First-principles data

## V12Zn3Ge (space group Pmmm, #47)
DFT (r2SCAN) results
field gradient Vzz (Ge): 1.27 ×10²¹ V/m²
field gradient's asymmetry (Ge): 0.68
quadrupole coupling size (Ge): 6.01 MHz
highest NQR line (Ge): 0.963 MHz

## zircon-type ScAsO4 (space group I41/amd), Pm on Sc's site, in the growth that favours it most
r²SCAN with HSE06 band edges results
remark: further charges may be stable
formation energy with Fermi level at valence band top (charge 0): 0.78 eV

## Ba2CaIn2Bi4 (space group C2/m, #12)
r²SCAN+rVV10 results
electrons per atom (filled shells, Ba 5p): 6.0
band centre from the Fermi level (filled shells, Ba 5p): -14.60 eV
electrons per atom (filled shells, In 5s): 1.3
band centre from the Fermi level (filled shells, In 5s): -5.75 eV
electrons per atom (filled shells, In 5p): 2.0
electrons per atom (filled shells, Bi 6s): 1.8

## CsLi2OsCl8 (space group P-1, #2)
r²SCAN+rVV10 results
volume: 25.4 Å³ per atom

## Sc5Sb4S (space group I4/mmm, #139), (110)-oriented surface, 11.4 Å slab
r²SCAN+SOC results
remark: doubtful: it includes the strain energy of another functional's geometry
surface energy: 0.48 J/m²

## Ca2GdTaO6 (space group P2_1/c, #14)
DFT (r2SCAN) results
density: 6.43 g/cm³
energy above competing phases: 15 meV/atom
cohesive energy: 6.73 eV/atom

## ordered WReS3.5Te0.5 (space group Pm, #6)
r²SCAN+D3(BJ) results
volume: 18.6 Å³ per atom

## TcH6F12 (space group R-3)
r²SCAN+rVV10 results
calculated least direct gap: 0.45 eV

## Sc4O4TeS2 (space group Amm2, #38), (100)-oriented surface
DFT (r2SCAN) results
surface energy: 0.17 J/m²

## ScPt2Sn (space group Cmcm)
DFT (r2SCAN) results
permittivity at 633 nm (ε1): 1.3
permittivity at 633 nm (ε2): 17

## C10H22PPt (space group P-1, #2)
r²SCAN+rVV10 results
cohesive energy with spin-orbit coupling: 4.19 eV/atom

## MoPt3S8 (space group C2/m, #12)
r²SCAN+rVV10 results
remark: not the ground state
energy of formation: -0.52 eV per atom

## Os(0001)/rutile-structured TiO2(110) interface
r²SCAN+rVV10 results
spacing: 1.91 Å

## RnF4 (space group P2_1/c, #14)
r²SCAN+rVV10 results
mean Bader basin volume (Rn): 20.5 Å³
mean Bader basin volume (F): 14.9 Å³

## Pt2NiAl (space group P4/mmm, #123)
DFT (r2SCAN) results
bulk modulus: 229 GPa

## Y4Ag3Ga (space group R-3m)
DFT (r2SCAN) results
resistivity times mean free path along worst axis: 16.0 ×10⁻¹⁶ Ω m²

## W3Cu2Al3 (space group P3m1, #156)
EAM (force field) results
lowest optical phonon at the zone centre (negative if imaginary): 62.72 cm⁻¹

## FeCoIr2Be2Si2 (space group P-4m2, #115)
DFT (r2SCAN) results
field gradient Vzz (Fe): -0.07 ×10²¹ V/m²
field gradient's asymmetry (Fe): 0.00
field gradient Vzz (Co): 0.52 ×10²¹ V/m²
field gradient's asymmetry (Co): 0.00
quadrupole coupling size (Co): 5.25 MHz
highest NQR line (Co): 1.12 MHz

## LaRuRhGa2 (space group I-4m2, #119)
DFT (r2SCAN) results
highest phonon energy: 33 meV

## La3TiAl2O9 (space group P-3m1, #164), +3% equibiaxial strain in (11-20), other strain components zero
DFT (PBEsol) results
density of states within about 0.4 eV of the Fermi level: 0.339 states/eV per atom
spin polarisation near the Fermi level: 47.52 %
largest spin moment on one atom: 0.601 μB
energy relative to the unstrained cell: 25.45 meV/atom
mean in-plane stress, positive in tension: 11.77 GPa

## trigonal LiNbO3, hafnium-for-lithium substitution
hybrid DFT (HSE06) results
emission width at 300 K (hole capture at charge +2): 0.47 eV

## GaAl5Sb5As (space group Cm)
DFT (r2SCAN) results
calculated band gap: 1.22 eV

## alpha-quartz GeO2 (space group P3_121, #152), hafnium-for-germanium substitution next to a germanium vacancy
hybrid DFT (HSE06) results
remark: the host may rearrange around Hf_Ge–v_Ge(+2); a lower state of Hf_Ge–v_Ge(+2) may be missing; shallow levels aren't counted
highest stable charge: 2 e

## LaCoIrO6 (space group P312, #149)
r²SCAN+U results
elastic constant (C11): 240 GPa
elastic constant (C12): 124 GPa
elastic constant (C13): 104 GPa
elastic constant (C33): 186 GPa
elastic constant (C44): 54.2 GPa
elastic constant (C15): -22.8 GPa

## CuGeSiP3 (space group Cm, #8)
DFT (r2SCAN) results
density of states within about 0.2 eV of the Fermi level: 0.046 states/eV per atom

## FrKNaSb (space group P-3m1)
hybrid DFT (HSE06) results
calculated smallest direct gap: 0.699 eV
shear modulus (Hill average): 6.31 GPa
Young's modulus (Hill average): 15.19 GPa
elastic constant C11: 27.16 GPa
elastic constant C12: 7.79 GPa
elastic constant C13: 5.73 GPa

## Dion–Jacobson RbNdTa2O7 (space group P4/mmm, #123)
DFT (r2SCAN) results
quadrupole coupling size (Ta): 1043 MHz
highest NQR line (Ta): 223 MHz

## Ga2AlAs3 (space group P3m1, #156), P = 1 GPa
DFT (r2SCAN) results
remark: without LO-TO splitting
top optical phonon: 378 cm⁻¹

## spinel CoCr2O4, DFT+U geometry obtained with the r2SCAN functional
r²SCAN+U with independent particles and HSE06's gap, where absorption reaches 1 per μm results
calculated optical gap: 3.91 eV
observed: band gap = 2.5 eV (single crystal, 10 K, optical conductivity onset from reflectivity)

## IrO3 (space group R-3c, #167)
DFT (r2SCAN) results
mean Bader charge (Ir): 2.29 e
mean Bader charge (O): -0.76 e

## Ba2ThAs2Se (space group P-3m1, #164)
r²SCAN+rVV10 results
volume: 32.9 Å³ per atom

## CdZr2TeO8 (space group Cmmm, #65)
r²SCAN + SOC results
valence spin splitting: 0.00 meV
valence spin splitting coefficient α: 0.00 eV Å
conduction spin splitting: 0.00 meV
conduction spin splitting coefficient α: 0.00 eV Å